{"compound": "Ag2BeO4Sn", "space_group": "#82", "method": "MACE-MPA-0 (machine-learned potential)", "lowest optical phonon at the zone centre (negative if imaginary) [cm⁻¹]": 46.75}
{"compound": "HfN2Zn", "space_group": "#122", "method": "DFT (PBEsol)", "lowest optical phonon at the zone centre (negative if imaginary) [cm⁻¹]": 130.6}
{"compound": "Cd2Se3TeZn2", "space_group": "#6", "system": "[001]–[010] shear strain: +6.75%", "method": "Stillinger-Weber (force field)", "lowest optical phonon at the zone centre (negative if imaginary) [cm⁻¹]": 69.29}
{"compound": "BiLuO3", "space_group": "#161", "method": "DFT (PBEsol)", "lowest optical phonon at the zone centre (negative if imaginary) [cm⁻¹]": 68.65, "mean lattice thermal conductivity at 300 K [W/(m K)]": 3.429, "lattice thermal conductivity across the c axis at 300 K [W/(m K)]": 3.414, "mean lattice thermal conductivity at 300 K with a single isotope of each element [W/(m K)]": 3.429}
{"compound": "AsGa2Sb", "space_group": "#8", "system": "uniaxial [100] strain of -1.5%", "method": "DFT (PBEsol)", "lowest optical phonon at the zone centre (negative if imaginary) [cm⁻¹]": 42.66}
{"compound": "AlAsCa", "space_group": "#139", "method": "PET-OMAD-S (machine-learned potential)", "lowest optical phonon at the zone centre (negative if imaginary) [cm⁻¹]": 104.0}
{"compound": "BMg2OSc6", "space_group": "#225", "method": "hybrid DFT (HSE06)", "lowest optical phonon at the zone centre (negative if imaginary) [cm⁻¹]": 68.97}
{"compound": "Hf3Si4V", "space_group": "#47", "method": "PET-OMat-S (machine-learned potential)", "lowest optical phonon at the zone centre (negative if imaginary) [cm⁻¹]": -104.7}
{"compound": "Al5As3InSb3", "space_group": "#156", "method": "DFT (PBEsol)", "lowest optical phonon at the zone centre (negative if imaginary) [cm⁻¹]": 32.47}
{"compound": "In3Rh2", "space_group": "#164", "system": "uniaxial [0001] strain of -1.6%", "method": "DFT (r2SCAN)", "lowest optical phonon at the zone centre (negative if imaginary) [cm⁻¹]": 103.8}
{"compound": "Co2OS", "space_group": "#59", "method": "CHGNet 0.3.0 (machine-learned potential)", "remark": "doubtful: it relaxed to a cell whose proportions differ from the given one's by over 8%", "lowest optical phonon at the zone centre (negative if imaginary) [cm⁻¹]": -48.28}
{"compound": "CuAlS2", "space_group": "P63/mmc", "system": "-1.2% uniaxial strain along [11-20]", "method": "r2SCAN+D3(BJ)-ATM", "lowest optical phonon at the zone centre (negative if imaginary) [cm⁻¹]": 22.71, "mean electronic relative permittivity": 6.359, "long-wavelength refractive index (mean over directions)": 2.522, "experiment": "unstrained CuAlS2 (chalcopyrite, I-42d): refractive index = 2.4"}
{"compound": "β-Ge2Mo", "system": "[001]–[100] shear strain: +1.5%", "method": "hybrid DFT (HSE06)", "lowest optical phonon at the zone centre (negative if imaginary) [cm⁻¹]": 187.9}
{"compound": "Al4Ir2Ti", "space_group": "#166", "system": "using the Ir2CuAl4 cell parameters", "method": "DFT (PBEsol)", "lowest optical phonon at the zone centre (negative if imaginary) [cm⁻¹]": 89.07}
{"compound": "TiCo3B", "space_group": "Pm-3m", "method": "DFT (PBEsol)", "lowest optical phonon at the zone centre (negative if imaginary) [cm⁻¹]": 136.5}
{"compound": "InNZr3", "space_group": "#221", "method": "PET-OMat-S (machine-learned potential)", "lowest optical phonon at the zone centre (negative if imaginary) [cm⁻¹]": 134.3}
{"compound": "Rb2NaLuF6", "space_group": "I4/m", "method": "DFT (PBEsol)", "lowest optical phonon at the zone centre (negative if imaginary) [cm⁻¹]": 22.27, "mean electronic relative permittivity": 2.167, "long-wavelength refractive index (mean over directions)": 1.472, "birefringence (extraordinary less ordinary index)": 0.003}
{"compound": "Al4As2PSb", "space_group": "#160", "method": "DFT (r2SCAN)", "lowest optical phonon at the zone centre (negative if imaginary) [cm⁻¹]": 52.74, "mean lattice thermal conductivity at 300 K [W/(m K)]": 40.34, "lattice thermal conductivity across the c axis at 300 K [W/(m K)]": 47.67, "mean lattice thermal conductivity at 300 K with a single isotope of each element [W/(m K)]": 40.92}
{"compound": "TiSe2", "space_group": "Pbcn", "system": "-1.6% biaxial strain in the (001) plane", "method": "DFT (r2SCAN)", "lowest optical phonon at the zone centre (negative if imaginary) [cm⁻¹]": 71.18}
{"compound": "Be2Zn3CdSe2Te4", "space_group": "C2", "system": "-1% uniaxial strain along [100]", "method": "PET-OMat-S (machine-learned potential)", "lowest optical phonon at the zone centre (negative if imaginary) [cm⁻¹]": 42.05}
{"compound": "NbPSnW", "space_group": "#44", "method": "DFT (PBEsol)", "lowest optical phonon at the zone centre (negative if imaginary) [cm⁻¹]": 124.3, "electron-phonon coupling constant λ": 0.179, "electrons' mean free path at 300 K [nm]": 13.31}
{"compound": "Cs2FI3V", "space_group": "#71", "system": "uniaxial [010] strain of +3%", "method": "hybrid DFT (HSE06)", "lowest optical phonon at the zone centre (negative if imaginary) [cm⁻¹]": -42.14}
{"compound": "kesterite Cu2S4SnZn", "method": "DFT (r2SCAN)", "lowest optical phonon at the zone centre (negative if imaginary) [cm⁻¹]": 77.15, "mean lattice thermal conductivity at 300 K [W/(m K)]": 9.550, "lattice thermal conductivity across the c axis at 300 K [W/(m K)]": 9.436, "lattice thermal conductivity along the c axis at 300 K [W/(m K)]": 9.778, "mean lattice thermal conductivity at 300 K with a single isotope of each element [W/(m K)]": 9.658, "experiment": "thermal conductivity = 4.72 W/(m K) (300 K), thermal conductivity = 5.1 W/(m K) (single crystal, 295 K, 3-omega method)"}
{"compound": "AlAs4GaIn4P2", "space_group": "#8", "system": "(001) biaxial strain, ε∥ = +1.5%, ε⊥ = 0", "method": "DFT (r2SCAN)", "lowest optical phonon at the zone centre (negative if imaginary) [cm⁻¹]": 48.47}
{"compound": "Zr2Mo3Ir", "space_group": "R-3m", "system": "+4.5% shear strain between [11-20] and [1-100]", "method": "DFT (PBEsol)", "lowest optical phonon at the zone centre (negative if imaginary) [cm⁻¹]": 103.7}
{"compound": "HgPb2SnTe4", "space_group": "#99", "method": "DFT (r2SCAN)", "lowest optical phonon at the zone centre (negative if imaginary) [cm⁻¹]": -30.62}
{"compound": "InS", "space_group": "#58", "system": "(010) plane strained biaxially by -3%", "method": "DFT (PBEsol)", "remark": "doubtful: it relaxed to a cell whose proportions differ from the given one's by over 8%", "lowest optical phonon at the zone centre (negative if imaginary) [cm⁻¹]": 40.82, "mean electronic relative permittivity": 11.58, "long-wavelength refractive index (mean over directions)": 3.402}
{"compound": "Ga4InMgS8", "space_group": "#216", "method": "CHGNet 0.3.0 (machine-learned potential)", "lowest optical phonon at the zone centre (negative if imaginary) [cm⁻¹]": 18.20}
{"compound": "HSe2Ta", "space_group": "#160", "method": "r2SCAN+D3(BJ)", "lowest optical phonon at the zone centre (negative if imaginary) [cm⁻¹]": 158.3}
{"compound": "GeIrRuSi", "space_group": "#65", "method": "DFT (PBEsol)", "lowest optical phonon at the zone centre (negative if imaginary) [cm⁻¹]": 47.03}
{"compound": "Sb2Se2SnTe2", "space_group": "#160", "method": "r2SCAN+rVV10", "lowest optical phonon at the zone centre (negative if imaginary) [cm⁻¹]": 25.56}
{"compound": "MgNiCuZn", "space_group": "F-43m", "system": "at 7.5 GPa", "method": "DFT (r2SCAN)", "lowest optical phonon at the zone centre (negative if imaginary) [cm⁻¹]": 162.6}